Crystal & Space group & System & experiment & Theory & Remark & ΔH$_f$ [eV/atom] \\
\hline
Ti$_4$SnSb (titanium tin antimonide) & P$\bar{6}$m2, #187 & - & - & DFT (r2SCAN) & - & -0.40 \\
C$_{12}$H$_4$N$_2$Se$_2$ & P$\bar{1}$, #2 & - & - & PBEsol+D3(BJ) & doubtful: it includes the strain energy of another functional's geometry & 0.34 \\
W$_4$Ru intermetallic & I4/mmm, #139 & - & - & DFT (PBEsol) & - & 0.17 \\
LaMn$_2$PN & Cmcm, #63 & - & - & DFT (r2SCAN) & - & -1.10 \\
ordered Sr$_2$In$_{0.5}$Ga$_{0.5}$ & P$\bar{1}$, #2 & - & - & DFT (r2SCAN) & - & -0.35 \\
FeSi-type PdGa & - & - & formation enthalpy -143 kJ/mol, or -0.742 eV per atom (by high-temperature direct synthesis calorimetry) & revPBE+D3 & - & -0.71 \\
LaHgAl intermetallic & C2/m, #12 & - & - & DFT (r2SCAN) & - & -0.56 \\
HgZn$_3$SSe$_3$ & Cm, #8 & - & - & DFT (PBEsol) & - & -0.56 \\
Rb$_3$AgS$_2$ (rubidium silver sulfide) & Ibam, #72 & - & - & r2SCAN+rVV10 & - & -0.97 \\
Cd4Hg2S4TeSe & P1 & - & - & DFT (r2SCAN) & - & -0.57 \\
TiGeO3 & I4/m & - & - & r2SCAN+U+rVV10 & - & -2.37 \\
SbP$_2$O$_6$ & Cmcm, #63 & - & - & DFT (r2SCAN) & - & -1.94 \\
Cd$_2$AuSbS$_4$ & P$\bar{3}$m1, #164 & - & - & DFT (r2SCAN) & - & -0.47 \\
SnSi5 & P2/c & - & - & OFR2 & doubtful: it includes the strain energy of another functional's geometry & 0.08 \\
SrNbF$_6$ (strontium niobium fluoride) & Fm$\bar{3}$m, #225 & - & - & DFT (PBEsol) & - & -3.34 \\
AsP$_5$ & Cm, #8 & - & - & rev-vdW-DF2 & - & 0.03 \\
Y$_5$GeTe$_4$ & I4/m, #87 & - & - & r2SCAN+rVV10 & - & -1.54 \\
Mg2Ge2As3P & C2 & - & - & hybrid DFT (HSE06) & - & -0.35 \\
ScPS & P4/nmm, #129 & - & - & DFT (r2SCAN) & - & -1.55 \\
Ag$_4$SiGeSeS$_5$ & Cm, #8 & - & - & vdW-DF3-opt1 & doubtful: it includes the strain energy of another functional's geometry & -0.31 \\
Cs$_2$ZnMgI$_2$Br$_4$ & I4/mmm, #139 & - & - & hybrid DFT (HSE06) & doubtful: it includes the strain energy of another functional's geometry & -1.46 \\
tetragonal BaCN$_2$ & - & - & BaCN2 (phase not stated): formation enthalpy -63.6 kcal/mol, or -0.689 eV/atom (298 K) & DFT (r2SCAN) & - & -0.94 \\
NaCl-type LaBi & - & NM calculation & LaBi (NaCl type, Fm-3m): formation enthalpy -53 kcal/mol & DFT (r2SCAN) & - & -1.31 \\
NiAs$_2$O$_4$ & P4$_2$/mbc, #135 & - & - & r2SCAN+U & - & -1.36 \\
CuMoO$_4$ (copper molybdenum oxide) & Cmcm, #63 & - & CuMoO4 (P-1): formation enthalpy -225 kcal/mol (298 K) & DFT (PBEsol) & - & -1.45 \\
Hf3Te2Se & R32 & - & - & WC & doubtful: it includes the strain energy of another functional's geometry & -0.88 \\
Ti$_3$BiN (titanium bismuth nitride) & Cmcm, #63 & - & - & DFT (r2SCAN) & - & -0.92 \\
CaC$_2$ (calcium carbide) & I4/mmm, #139 & - & formation enthalpy -62.7 kJ/mol (298 K) & DFT (LDA) & - & 0.08 \\
Sr$_3$Mg$_4$ intermetallic & I4/mmm, #139 & - & - & DFT (r2SCAN) & - & -0.01 \\
tiemannite (HgSe) & - & - & formation enthalpy -59.5 kJ/mol (298 K) & revPBE+D3 & - & -0.12 \\
FeOsZn & P4/nmm & - & - & DFT (r2SCAN) & - & 0.09 \\
La$_2$Au$_4$Ga$_3$Bi intermetallic & P$\bar{4}$m2, #115 & - & - & DFT (r2SCAN) & - & -0.67 \\